Task: estimate the r2SCAN+D3(BJ) result for a sheet of ordered InSe$_{0.5}$S$_{0.5}$ (two stacked monolayers, same orientation, sulfur over hollow sites).
Answer: bilayer E$_{bind}$ per unit area 0.249 J m⁻²

Task: estimate the r2SCAN+D4 result for Br2 La2 Rh1 (0001) (P$\bar{3}$m1, trigonal).
Answer: workfunction 4.76 eV

Task: estimate the r2SCAN result for Co5 Mn1 (P$\bar{6}$2m, hexagonal).
Answer: mean density of states in a window of roughly ±0.2 eV centred on E$_F$ 0.792 states/eV per atom, spin polarisation near the Fermi level -65.87 % and largest on-site spin moment 3.458 μB

Q: What does HSE06 give for Dy1 F6 K3 (R3m, rhombohedral) (remark: 4f levels left out)?
A: The theoretical minimum vertical gap between the valence and conduction bands is 5.91 eV and the theoretical band gap in the presence of spin-orbit coupling is 5.91 eV.

Task: estimate the HISS result for Na1 O6 Sc1 Se2 (Pnma, orthorhombic) (at the r²SCAN equilibrium geometry).
Answer: theoretical minimum vertical gap between the valence and conduction bands 6.07 eV
Experimentally, it has an optical gap of 5.5 eV (298 K, UV-vis diffuse reflectance).

Task: estimate the r2SCAN shifted to the HSE06 gap result for C1 N3 O6 Rb1 (P2$_1$/c, monoclinic).
Answer: direct absorption onset at α = 1 μm⁻¹ 3.65 eV, theoretical optical absorption onset relative to E$_g$ 0.01 eV, direct absorption onset at α = 10 μm⁻¹ 3.65 eV, direct-transition absorption coefficient α(589 nm) 0.00 per μm and limiting efficiency of a 0.5-micrometre-thick solar cell based on the direct absorption spectrum 0.7 %

Q: What does HSE06 give for Al substituting for Zr (Al$_{\mathrm{Zr}}$) in Ba2 O16 Zr7 (R$\bar{3}$, rhombohedral) (18f site at (0.0, 0.37, 0.88))?
A: The (0/−) level relative to the valence band maximum is 1.01 eV and the (0/−) level's depth below the conduction band minimum is 4.41 eV.

Q: What does r2SCAN+D4 give for As5 O25 Ta4 V1 (P4/n, tetragonal)?
A: The crystallographic density D$_x$ is 6.12 g/cm3 and the E$_{compound}$ − E$_{competing}$ phases is 5 meV atom⁻¹.

Q: What does r2SCAN give for YbFe2Ge2 (I4/mmm) (remark: metallic, and in good metals electrons carry most of the heat)?
A: The ratio of bulk modulus to shear modulus is 2.05, the speed of sound (longitudinal) is 4.21 km s⁻¹, the transverse elastic wave velocity v$_t$ is 2.29 km s⁻¹, the v$_m$ is 2.55 km s⁻¹, the characteristic Debye temperature Θ is 298 K and the theoretical minimum κ$_L$ is 0.75 W/(m K).
In experiments on it, the Debye temperature is 253 K (calorimetric, T^3 term of the heat capacity).

Q: What does r2SCAN+rVV10 give for Br18 Cs2 Eu1 Nb6 (R$\bar{3}$, rhombohedral)?
A: The bulk elastic modulus is 25 GPa.

Task: estimate the r2SCAN+rVV10 result for As1 Bi1 Ca1 Mg2 (P3m1, trigonal).
Answer: electron effective mass 0.39 mₑ

Task: estimate the r2SCAN result for K3Ti2TaO8 (P-3m1).
Answer: cohesive energy with SOC 5.87 eV/atom

Task: estimate the rev-vdW-DF2 result for IrTeF (P3m1).
Answer: elastic stiffness constant C$_{13}$ 39.78 GPa, elastic stiffness constant C$_{33}$ 50.61 GPa, elastic stiffness constant C$_{44}$ 21.57 GPa and Voigt-Reuss-Hill Poisson ratio ν$_{VRH}$ 0.306

Task: estimate the r2SCAN result for Pt3Zn (P-6m2).
Answer: formation enthalpy -0.27 eV/atom

Q: What does r2SCAN with HSE06 band edges give for Mg on the Si site (Mg$_{\mathrm{Si}}$) in Ag2 Mg1 S4 Si1 (I$\bar{4}$, tetragonal)?
A: The number of singly occupied orbitals in the 0 charge state is 2, the number of singly occupied orbitals in the -1 charge state is 1 and the number of singly occupied orbitals in the -2 charge state is 0.00.

Q: What does r2SCAN+D3(BJ) give for C$_{10}$H$_6$Se$_2$ (P$\bar{1}$, triclinic)?
A: The electron effective mass is 1.39 mₑ.